Simulation summary

## tetragonal BaSnF4
HSE06@PBE results
calculated largest energy gap near the Fermi level: 4.364 eV
calculated energy gap between occupied and unoccupied states: 4.364 eV

## Sr2CaCl6 (P-62m, no. 189)
r2SCAN results
calculated direct gap Eg^dir: 5.14 eV

## Cs4Mn3F12 (P2/m)
r²SCAN+U results
remark: the magnetic order is undecided
magnetic moment per atom: 0.16 μB/atom

## W2ReO9 (Cmmm), -0.75% uniaxial strain along [100]
LDA results
strain energy: 0.524 meV/atom
tension-positive uniaxial stress: -1.652 GPa

## Li7Pt4Bi4 (P-43m, no. 215)
r²SCAN+rVV10 results
calculated density: 10.40 g/cm^3
energy relative to the most stable decomposition products: 0 meV/atom
cohesive energy per atom: 3.60 eV/atom
total density of states (TDOS) at EF: 0.28 per eV per atom

## SnS, doped with 10^19.7 cm⁻³ Ag, grown at 500 °C with anion share 1 and 10^−4 bar of hydrogen, annealed at 350 °C
VASP (PBEsol) results
remark: hydrogen from H2 or its compound with the anion, whichever gives it the lower chemical potential; in holes, at the solubility limit
log10 of the doping limit per cubic centimeter: 19.80

## KF (Fm-3m, no. 225)
PBE results
V/N: 19.9 Å³/atom
experiment: volume 19.11 Å³/atom (diffraction)

## Hg2STe (P-4m2)
PBE results
V/N: 31.7 Å³/atom

## SrGeF4 (P4/nmm, no. 129)
r²SCAN, of the electrons alone, at long wavelengths results
index of refraction (n): 1.679
n_max − n_min: 0.106

## HgFeO2 (P21/c, no. 14)
r²SCAN+U results
calculated density: 7.56 g/cm^3
energy relative to the most stable decomposition products: 56 meV/atom

## wurtzite MgS (P63mc, no. 186)
PBEsol results
remark: without LO-TO splitting
maximum zone-center phonon frequency (no LO-TO splitting): 339 cm^-1
experiment: MgS (Fm-3m): highest zone-centre phonon 240 cm⁻¹ (infrared spectroscopy)

## CoMnF8 (Imm2)
r²SCAN+U results
V/N: 11.2 Å³/atom

## LiMgH3 (R-3, no. 148)
r2SCAN results
calculated density: 1.19 g/cm^3
energy relative to the most stable decomposition products: 19 meV/atom
cohesive energy per atom: 2.39 eV/atom

## MgGeO3 ilmenite
r2SCAN results
calculated density: 4.96 g/cm^3
cohesive energy per atom: 5.16 eV/atom
experiment: density 4.97 g/cm³ (ilmenite)

## Si: the Si(001) surface with 1 As, 1 P and 4 H added, structure 1ea329
Our DFT code (PBEsol) results
energy difference ΔE with respect to the starting configuration: 0.06 eV

## CuAuI2 (P-42m, no. 111)
r²SCAN+rVV10 results
calculated density: 7.11 g/cm^3
energy relative to the most stable decomposition products: 99 meV/atom
cohesive energy per atom: 2.75 eV/atom

## ScHTe (P-6m2, no. 187)
r2SCAN results
magnetic moment per atom: 0.00 μB/atom

## Li2BaSiSe4 (I-42m, no. 121)
r2SCAN results
E_form: -1.43 eV/atom

## Mn2(OH)3Br (P1, no. 1)
PBE results
V/N: 15.1 Å³/atom

## zircon-type LuPO4 (I41/amd)
r²SCAN, Reuss's bound at 300 K results
BR (300 K, r2SCAN): 151 GPa
experiment: bulk modulus 169.3 GPa (Hill average of elastic constants measured by Brillouin scattering)

## Mn2O(BO3) (P21/c, no. 14)
r²SCAN+U results
calculated density: 4.25 g/cm^3
energy relative to the most stable decomposition products: -9 meV/atom

## Rh2O3 (P21/m, no. 11)
r2SCAN results
calculated density: 6.95 g/cm^3
energy relative to the most stable decomposition products: 172 meV/atom
cohesive energy per atom: 4.60 eV/atom
experiment: Rh2O3 (rhombohedral, R-3c): density 8.2 g/cm³

## BeHgZnTe3 (P3m1)
PBE results
lowest Γ-point phonon frequency excluding acoustic modes (imaginary reported as negative): 25.29 cm^-1

## AlSeBr (Pca21, no. 29)
HSE06 results
calculated direct gap Eg^dir: 4.51 eV